[r²SCAN] quartz (silica) [P3221, No. 154], N-F pair (N_O–F_i) (remark: N_O–F_i can rearrange into a lower defect): E(+1/0) - E_VBM = 0.90 eV, E(0/−1) - E_VBM = 3.46 eV, E(−1/−2) - E_VBM = 4.27 eV
[r²SCAN+U] monoclinic WVMg2O6 [P21/c, No. 14]: B0 = 188 GPa
[r²SCAN] monoclinic HgKRb3Cs [P21/m, No. 11]: bandgap calculated with spin–orbit coupling (SOC) = 0.00 eV
[r²SCAN] tetragonal NbTa4Ge3 [I4/mcm, No. 140]: average Bader volume per Ta atom = 15.9 Å3, average Bader volume per Nb atom = 14.6 Å3, average Bader volume per Ge atom = 17.8 Å3
[r²SCAN] rhombohedral Zr3N2 [R-3m, No. 166]: B0 = 196 GPa
[r²SCAN] tetragonal InYLa2C [P4/mmm, No. 123]: bare intraband plasma frequency ħω_p = 1.46 eV, lowest plasmon excitation energy = 12.08 eV, solar absorptance αs (opaque) = 51 %, visible light transmittance of a 10 nm film = 27 %, hyperbolic spectral bandwidth Δ(ħω) = 0.00 eV, mean imaginary dielectric constant ε₂ due to interband transitions at wavelengths of 800 to 2500 nm = 23
[PBEsol+SOC] tetragonal BiAg3Se4 [I-42m, No. 121]: total e–ph coupling constant = 0.60, share of the total EPC constant due to the three lowest-frequency phonon branches = 33 %, superconducting transition temperature = 0.84 K, anisotropic superconducting transition temperature = 0.88 K, superconducting transition temperature from the McMillan formula = 1.0 K, Tc (Allen-Dynes) = 1.0 K
[HSE] RuO3 [P6322], (11-20) surface, 7.1 Å film: theoretical energy band gap = 0.00 eV
[r²SCAN] BeS2 [P-421m], (001) surface: surface IP = 6.63 eV
[r²SCAN] RbCr2PaO8 [C2/m]: number of 5f electrons per protactinium atom in filled states = 1.5, occupied Pa 5f band centre relative to the VBM = -4.09 eV, number of 2p electrons per oxygen atom in filled states = 4.7, occupied O 2p band centre relative to the VBM = -4.27 eV
[r²SCAN] orthorhombic CoErSi [Pnma, No. 62]: crystallographic density Dx = 8.69 g/cc, energy relative to the most stable decomposition products = 25 meV atom⁻¹, electronic DOS g(EF) = 0.65 per eV per atom
[GGA-PBEsol] cubic yttrium disilicate (Y2Si2O7) [Fd-3m, No. 227], uniaxial strain ε = -0.5% along [110]: atomic volume = 10.0 A^3/atom; vs experiment: unstrained Y2Si2O7 (C2/m): volume 12.91 Å³/atom (100 K, diffraction)
[r²SCAN] Zn3TeS2 [Cc]: B/G = 2.09, vl = 4.74 km/s, S-wave velocity VS = 2.56 km/s, vm = 2.86 km/s, Debye temperature (ΘD) = 303 K, amorphous limit of the lattice thermal conductivity = 0.69 W/(m·K)
[r²SCAN+rVV10] Ag (001) bonded to SiC (10−10) (4H type) (remark: this method failed its lab check): ideal work of separation (W_sep) = 2.09 J m⁻², work of adhesion Wad (at most 2γ_metal) = 2.09 J m⁻², wetting angle = 52 deg; vs experiment: Ag on SiC: work of adhesion 0.191 J/m² (ceramic, 1283 K, liquid metal, hot-pressed SiC, sessile drop contact angle)
[r²SCAN] BaAg2O2 [I41/amd]: principal EFG component Vzz at the Ag site = -21.6 ×10²¹ V/m², ηQ(Ag) = 0.47, principal EFG component Vzz at the Ba site = -13.8 ×10²¹ V/m², ηQ(Ba) = 0.00, Ba NQCC (absolute value) = 78.8 MHz, maximum barium nuclear quadrupole resonance (NQR) frequency = 39.4 MHz
[r²SCAN+U] triclinic Rh3FeCu2O7 [P-1, No. 2]: crystallographic density Dx = 6.57 g/cc, energy relative to the most stable decomposition products = 64 meV atom⁻¹
[r²SCAN+U] SrMn7O12 [Im-3]: net magnetic moment μ = 1.35 Bohr magnetons per atom
[B1WC] orthorhombic Zn2Be2STe3 [Pmm2, No. 25], at 2 GPa: strong optical absorption onset E_onset at 10 μm⁻¹ = 3.712 eV, optical reflectivity at a wavelength of 589 nm = 21.86 %, real part of the complex refractive index at 589 nm = 2.756, extinction coefficient k at 589 nm = 0.000, real part of the complex refractive index at 193 nm = 2.247, extinction coefficient k at 193 nm = 2.824
[r²SCAN+rVV10] triclinic C13H12N4O [P-1, No. 2]: number of 2p electrons per nitrogen atom in filled states = 3.3, occupied N 2p band centre relative to the VBM = -4.34 eV
[GGA-PBEsol] scheelite-type scandium vanadate, Ru at the Sc position, substitution level 1/10: total magnetic moment per cell = 1 Bohr magnetons, maximum local spin moment = 0.676 Bohr magnetons
[PET-OMat-S (machine-learned potential)] cubic Ir7Zr [Fm-3m, No. 225], uniaxial strain ε = +1% along [110]: atomic volume = 15.2 A^3/atom
[r²SCAN] tetragonal CuRhTi6 [I4/mmm, No. 139]: closest Ti–Cu contact distance = 2.67 angstrom, closest Ti–Rh contact distance = 2.67 angstrom, minimum Ti–Ti interatomic distance = 2.82 angstrom
[r²SCAN+rVV10 with HSE06 band edges] Cd4SeS3 [Pmn21], F on S's site, site 2a at 0 0.83 0.11 (remark: further charges may be stable): E(+1/−1) - E_VBM = 1.91 eV, E_CBM - E(+1/−1) = 0.14 eV
[r²SCAN] YCu4Zn [F-43m]: CIELAB lightness = 84, redness (a*) = 1, b* value = 10, CIELAB chroma = 10